Simulation summary

Measurements on GeO2 (rutile, P42/mnm) find a band gap of 4.6 eV (single crystal, spectroscopic ellipsometry). We ran HSE06 on alpha-PbO2-type GeO2 and found that its computed band gap is 3.98 eV. We ran GW (G0W0 from r²SCAN) on K2S2O7 (space group C2/c) and found that its computed band gap is 9.53 eV. We ran optPBE-vdW on BaCaIr2O8 (space group C2) and found that its computed band gap is 0.00 eV. When HfSnPtSe6 (space group R3) (P = 3 GPa) is calculated with HSE12, the computed band gap is 1.22 eV. We ran HSE06 on KYSeS (space group R3m) and found that its computed band gap is 2.91 eV. We ran HSE06 on Tl2PaTe3 (space group C2/m) and found that its computed band gap is 1.75 eV. When Sc3Zr3FeSb2 (space group P-62m) is calculated with r2SCAN, the computed band gap is 0.00 eV. When ScAl3Ga2N6 (space group P3m1) is calculated with BLYP, the computed band gap is 2.90 eV.